Calculated properties

compound & space group & observed & functional & result \\
\hline
Ba6TeSe2S3 & C2/m & - & r²SCAN and r²SCAN+rVV10 & electronic dielectric constant 4.75; lattice contribution to the static dielectric constant 7.84; refractive index n 2.18; linear birefringence 0.007; normal-incidence reflectivity from ε$_∞$ 0.138; clamped-ion polarisability 56.4 Å³ per formula unit \\
hexagonal Al$_3$BC & P6$_3$/mmc, hexagonal & - & HSE & electronic dielectric constant 10.3; refractive index n 3.21; linear birefringence 0.405; normal-incidence reflectivity from ε$_∞$ 0.276; clamped-ion polarisability 10.9 Å³ per formula unit \\
monoclinic Ca$_2$AgO$_3$ & C2/m, monoclinic & - & r²SCAN shifted to the HSE06 gap & electronic dielectric constant 13.9; Δn (long-wavelength limit) 3.802; Δn at 589 nm 1.815; E$_{onset}$ (direct absorption, α = 1/μm) 1.53 eV; computed offset of the absorption onset above the band gap 0.14 eV \\
triclinic C$_7$H$_5$NdO$_7$S & P$\bar{1}$, triclinic & - & HSE & electronic dielectric constant 2.93; refractive index n 1.71; linear birefringence 0.315; normal-incidence reflectivity from ε$_∞$ 0.069; clamped-ion polarisability 21.0 Å³ per formula unit \\
Sb4O2TeSeS2 & Cm, no. 8 & - & HSE06+D3 & electronic dielectric constant 10.89; lowest optical phonon frequency at Γ -30 cm^-1; max. Gamma-point phonon frequency (incl. LO/TO splitting) 641 cm^-1; Δn (in-plane) 0.627 \\
Ni3Mo2O8(TeO3) & C2/m & - & HSE & electronic dielectric constant 4.36; refractive index n 2.09; linear birefringence 0.114; normal-incidence reflectivity from ε$_∞$ 0.124; clamped-ion polarisability 26.0 Å³ per formula unit \\
orthorhombic Mg$_2$(BO$_3$)F & Pnma, orthorhombic & - & GGA-PBEsol & electronic dielectric constant 2.69; lowest optical phonon frequency at Γ 96 cm^-1; max. Gamma-point phonon frequency (incl. LO/TO splitting) 1437 cm^-1 \\
cubic Na$_4$Al$_3$Si$_3$O$_{12}$Cl & P$\bar{4}$3n, cubic & refractive index 1.4827 (sodalite, single crystal, at 589 nm, natural, blue) & r²SCAN & electronic dielectric constant 2.21; lattice contribution to the static dielectric constant 2.59; refractive index n 1.49; linear birefringence 0.000; normal-incidence reflectivity from ε$_∞$ 0.038; clamped-ion polarisability 23.9 Å³ per formula unit \\
monoclinic TlBSe$_3$ & Cc, monoclinic & - & HSE & electronic dielectric constant 6.75; refractive index n 2.60; linear birefringence 0.291; normal-incidence reflectivity from ε$_∞$ 0.197; clamped-ion polarisability 19.7 Å³ per formula unit \\
monoclinic BaSn$_2$O$_3$ & C2/c, monoclinic & - & HSE & electronic dielectric constant 5.11; refractive index n 2.26; linear birefringence 0.127; normal-incidence reflectivity from ε$_∞$ 0.149; clamped-ion polarisability 17.3 Å³ per formula unit \\
Pmnb lithium manganese silicate & - & - & HSE & electronic dielectric constant 2.82; refractive index n 1.68; linear birefringence 0.045; normal-incidence reflectivity from ε$_∞$ 0.064; clamped-ion polarisability 7.61 Å³ per formula unit \\
rock-salt barium oxide & Fm$\bar{3}$m, cubic & electronic permittivity 4 (298 K) & HSE06+D3 & electronic dielectric constant 3.71 \\
monoclinic MnTiVSe$_2$S$_2$ & Cm, monoclinic & - & r²SCAN and PBEsol+U & electronic dielectric constant 17.6; lattice contribution to the static dielectric constant 9.33; refractive index n 4.19; linear birefringence 1.238; normal-incidence reflectivity from ε$_∞$ 0.378; clamped-ion polarisability 27.2 Å³ per formula unit \\
half-Heusler LiMgAs & - & - & r²SCAN & electronic dielectric constant 6.81; lattice contribution to the static dielectric constant 4.47; refractive index n 2.61; linear birefringence 0.000; normal-incidence reflectivity from ε$_∞$ 0.199; clamped-ion polarisability 9.22 Å³ per formula unit \\
K4Ru2OCl10 & I4/mmm & - & r²SCAN and r²SCAN+rVV10 & electronic dielectric constant 3.92; lattice contribution to the static dielectric constant 3.08; refractive index n 1.98; linear birefringence 0.520; normal-incidence reflectivity from ε$_∞$ 0.108; clamped-ion polarisability 49.3 Å³ per formula unit \\
trigonal MgMnTeO$_6$ & P312, trigonal & - & HSE & electronic dielectric constant 4.28; refractive index n 2.07; linear birefringence 0.395; normal-incidence reflectivity from ε$_∞$ 0.121; clamped-ion polarisability 12.1 Å³ per formula unit \\
Ba3Y2Cu2PtO10 & C2/m & - & HSE & electronic dielectric constant 4.33; refractive index n 2.08; linear birefringence 0.154; normal-incidence reflectivity from ε$_∞$ 0.123; clamped-ion polarisability 32.5 Å³ per formula unit \\
Ba2YTaS6 & Fm-3m & - & HSE & electronic dielectric constant 7.39; refractive index n 2.72; linear birefringence 0.000; normal-incidence reflectivity from ε$_∞$ 0.214; clamped-ion polarisability 41.5 Å³ per formula unit \\
CdI2-type hafnium disulfide & - & electronic permittivity 6.2 (CdI2 type, in the basal plane, 298 K, infrared reflectance), refractive index 2.49 & r²SCAN and r²SCAN+rVV10 & electronic dielectric constant 7.49; lattice contribution to the static dielectric constant 17.7; refractive index n 2.74; linear birefringence 0.781; normal-incidence reflectivity from ε$_∞$ 0.216; clamped-ion polarisability 11.0 Å³ per formula unit \\
rhombohedral InGaCr$_2$O$_6$ & R3, rhombohedral & - & r²SCAN+U and HSE06 & electronic dielectric constant 4.60; lattice contribution to the static dielectric constant 7.23; refractive index n 2.15; linear birefringence 0.021; normal-incidence reflectivity from ε$_∞$ 0.133; clamped-ion polarisability 13.5 Å³ per formula unit \\
cubic MgZrRhAl & F$\bar{4}$3m, cubic & - & r²SCAN & electronic dielectric constant 20.4; lattice contribution to the static dielectric constant 18.5; refractive index n 4.52; linear birefringence 0.000; normal-incidence reflectivity from ε$_∞$ 0.407; clamped-ion polarisability 13.7 Å³ per formula unit \\
triclinic potassium orthogermanate (K$_4$GeO$_4$) & P$\bar{1}$, triclinic & - & r²SCAN & electronic dielectric constant 2.59; lattice contribution to the static dielectric constant 4.86; refractive index n 1.61; linear birefringence 0.013; normal-incidence reflectivity from ε$_∞$ 0.055; clamped-ion polarisability 13.6 Å³ per formula unit \\
triclinic CrNbF$_6$ & P$\bar{1}$, triclinic & - & r²SCAN+U and HSE06 & electronic dielectric constant 2.44; lattice contribution to the static dielectric constant 4.07; refractive index n 1.56; linear birefringence 0.069; normal-incidence reflectivity from ε$_∞$ 0.048; clamped-ion polarisability 8.95 Å³ per formula unit \\
cubic thallium hexachlorostannate (Tl$_2$SnCl$_6$) & Fm$\bar{3}$m, cubic & refractive index 1.886 (powder, at 589 nm, grain immersion in white light) & r²SCAN and r²SCAN+rVV10 & electronic dielectric constant 3.75; lattice contribution to the static dielectric constant 14.6; refractive index n 1.94; linear birefringence 0.000; normal-incidence reflectivity from ε$_∞$ 0.102; clamped-ion polarisability 27.4 Å³ per formula unit \\
monoclinic Ti$_2$O$_2$F$_3$ & Cc, monoclinic & - & r²SCAN+U and HSE06 & electronic dielectric constant 3.92; lattice contribution to the static dielectric constant 17.3; refractive index n 1.98; linear birefringence 0.144; normal-incidence reflectivity from ε$_∞$ 0.108; clamped-ion polarisability 9.49 Å³ per formula unit \\
monoclinic NaPr$_2$(SO$_4$)$_2$F$_3$ & C2/c, monoclinic & - & r²SCAN & electronic dielectric constant 2.76; lattice contribution to the static dielectric constant 6.51; refractive index n 1.66; linear birefringence 0.035; normal-incidence reflectivity from ε$_∞$ 0.062; clamped-ion polarisability 17.8 Å³ per formula unit \\
rhombohedral BaCa$_6$V$_4$O$_{17}$ & R$\bar{3}$m, rhombohedral & - & HSE & electronic dielectric constant 3.40; refractive index n 1.84; linear birefringence 0.015; normal-incidence reflectivity from ε$_∞$ 0.088; clamped-ion polarisability 42.0 Å³ per formula unit \\
trigonal LaRhTeO$_6$ & P$\bar{3}$1c, trigonal & - & HSE & electronic dielectric constant 4.17; refractive index n 2.04; linear birefringence 0.210; normal-incidence reflectivity from ε$_∞$ 0.117; clamped-ion polarisability 15.1 Å³ per formula unit \\
BiSc3S6 & P21/m & - & HSE & electronic dielectric constant 8.43; refractive index n 2.90; linear birefringence 0.157; normal-incidence reflectivity from ε$_∞$ 0.238; clamped-ion polarisability 35.7 Å³ per formula unit \\
Rb3Sc2Cl9 & R-3c & - & HSE & electronic dielectric constant 2.82; refractive index n 1.68; linear birefringence 0.002; normal-incidence reflectivity from ε$_∞$ 0.064; clamped-ion polarisability 34.4 Å³ per formula unit \\
tetragonal DyBi$_2$O$_4$Cl & P4/mmm, tetragonal & - & r²SCAN & electronic dielectric constant 5.09; lattice contribution to the static dielectric constant 19.1; refractive index n 2.26; linear birefringence 0.146; normal-incidence reflectivity from ε$_∞$ 0.149; clamped-ion polarisability 18.4 Å³ per formula unit \\
hexagonal Dy$_3$CuSiSe$_7$ & P6$_3$, hexagonal & - & r²SCAN & electronic dielectric constant 8.03; lattice contribution to the static dielectric constant 8.25; refractive index n 2.83; linear birefringence 0.062; normal-incidence reflectivity from ε$_∞$ 0.229; clamped-ion polarisability 46.1 Å³ per formula unit \\